Simulation summary

| compound | symmetry | system | theory | remark | result | measured |
|---|---|---|---|---|---|---|
| BaPtGe3 | I4mm, #107 | - | DFT (r2SCAN) | - | resistivity at 300 K 21.1 μΩ cm | - |
| CuReO4 | C2/c, #15 | - | hybrid DFT (HSE06) | - | calculated least direct gap 1.30 eV | - |
| LaCu2 | P6/mmm, #191 | - | PBEsol with the coupling to phonons | - | Sommerfeld coefficient γ 5.81 mJ/(mol K²) | - |
| MoS2, doped with 10^19 cm⁻³ Nb, grown at 700 °C with anion share 0.6 | - | - | VASP (PBEsol with hybrid band edges) | - | log10 of the holes per cm³ 17.83; supersaturation -0.424 eV | - |
| Tl2CuBrF3 | Aea2 | - | DFT (r2SCAN) | - | spin polarisation of a current along its best direction 0.0 %; largest altermagnetic splitting 0.00 eV; mean altermagnetic splitting 0.000 eV; lead of the best altermagnetic order over the best other -7.3 meV per magnetic atom | - |
| Y3Sc2AlN6 | P3m1, #156 | neutral nitrogen-site vacancy (VN) (site 5 of 6), 36-atom supercell | DFT (r2SCAN) | - | mean outward shift of the defect site's first shell of neighbours 0.095 Å; largest shift of a host atom 0.120 Å | - |
| InPb | I41/amd | - | isotropic Eliashberg theory in PBEsol | - | superconducting temperature by isotropic Eliashberg theory 4.2 K | InPb (phase not stated): superconducting temperature = 6.65 K |
| LaLu3O6 | P21/m, #11 | - | DFT (r2SCAN) | - | energy of formation -3.78 eV per atom | - |
| GaAlN2 | P3m1, #156 | - | HSE06@PBE | - | calculated band gap 4.22 eV | - |
| K2PtS2 | Immm, #71 | - | hybrid DFT (HSE06) | - | calculated least direct gap 3.09 eV | - |
| WS2 | - | two-dimensional (2D) nanosheet, double layer, 180° relative rotation, S facing a hollow of the other layer | DFT-LDA | - | binding energy of the two layers 0.149 J/m² | - |
| Ca3In2As4 (001) | Pnnm, #58 | t_film = 4.3 Å | DFT (PBEsol) | - | surface electron affinity 3.50 eV | - |
| Rb2LuZn3Sn3 | P3m1, #156 | - | a learned potential, which relaxed it where DFT didn't | - | volume, as a learned potential alone relaxes it 29.68 Å³ per atom; formation energy, as a learned potential alone relaxes it -0.265 eV per atom; energy above rivals, as a learned potential alone relaxes it 82 meV per atom | - |
| Sr6GaN5 | P63/mcm | - | hybrid DFT (HSE06) | - | calculated least direct gap 1.18 eV; density 4.43 g/cm³; energy above competing phases -1 meV/atom | - |
| Ba2Se2S | I41md, #109 | - | r2SCAN+rVV10 | - | net moment 0.00 μB per atom | - |
| MgCoZn | Imma, #74 | - | DFT (r2SCAN) | - | energy of formation -0.09 eV per atom | - |
| Ti7InH4 | P4/mmm, #123 | - | DFT (PBEsol) | - | calculated band gap 0.00 eV | - |
| BaGa2Te4 | Cccm | - | DFT (r2SCAN) | - | net moment 0.00 μB per atom | - |
| AgCrSe2 | R-3m, #166 | - | DFT (r2SCAN) | - | density 6.64 g/cm³; cohesive energy 3.40 eV/atom | - |
| CaRh2PdB2 | Cmmm, #65 | - | DFT (r2SCAN) | - | energy of formation -0.58 eV per atom | - |
| MoSi3C4 | P3m1, #156 | - | DFT (PBEsol) | without LO-TO splitting | top optical phonon 830 cm⁻¹ | - |
| Ba2NCl | R-3m, #166 | - | a fit to the RPA's screening (on r2SCAN's bands) | - | inverse range of the screening 1.25 Å⁻¹ | - |
| CsCl-type KCl | - | - | r2SCAN+rVV10 | - | volume 26.0 Å³ per atom | KCl (Fm-3m): volume = 31.15 Å³/atom (diffraction) |
| Ti | Fm-3m | -0.8% biaxial strain in the (111) plane | DFT (r2SCAN) | - | resistivity at 300 K 38.8 μΩ cm | unstrained Ti (P63/mmc): resistivity = 42 μΩ cm (293 K, handbook value) |